DFT results

r²SCAN+rVV10 gives trigonal intermetallic BaHg2Tl6 (No. 162) (spin polarisation off) a formation enthalpy of -0.17 eV per atom.
DFT-PBEsol predicts that cubic cadmium monoxide (No. 225) has an isotropic aggregate VP of 5.085 km/s, an isotropic aggregate VS of 2.448 km/s and a θD^el of 348.2 K. As measured, it has a Debye temperature of 415 K (cubic).
rVV10 predicts that monoclinic hafnium tungsten titanium silicide HfW2TiSi4 (No. 6) has an electronic density of states near the Fermi level (within about 0.4 eV) of 0.574 states/eV per atom.
DFT-r2SCAN gives tetragonal molybdenum monoboride (No. 141) a formation enthalpy of -0.52 eV per atom. As measured, it has a formation enthalpy of -103.9 kJ/mol (powder, 298 K).